Computed values

HSE06 run on quartz (SiO₂) [P3₂21], Hf-Mg pair (HfSi–MgSi) (remark: the host may rearrange around Hf_Si–Mg_Si(0)) finished: net magnetic moment of the defect with charge 0 = 0 μB
r2SCAN run on CuNbO3F [P-1] finished: mean atomic volume = 12.5 A^3/atom [experiment: volume 12.44 Å³/atom (diffraction)]
r2SCAN+rVV10 shifted to the HSE06 gap run on Li₂YScTe₄ [P2/m] finished: refractive index n for 589 nm light polarised normal to (001) = 3.12, refractive index at 589 nm for light polarized along b = 3.58, refractive index along the a axis at 589 nm = 3.65
r2SCAN run on Ca₂RhGe₂ [C2/m] (remark: metallic, and in good metals electrons carry most of the heat) finished: ratio of bulk modulus to shear modulus = 1.57, longitudinal sound velocity = 4.96 km s⁻¹, shear wave velocity = 2.91 km s⁻¹, mean sound speed = 3.23 km s⁻¹, Debye temperature = 346 K, κ_min = 0.78 W/m-K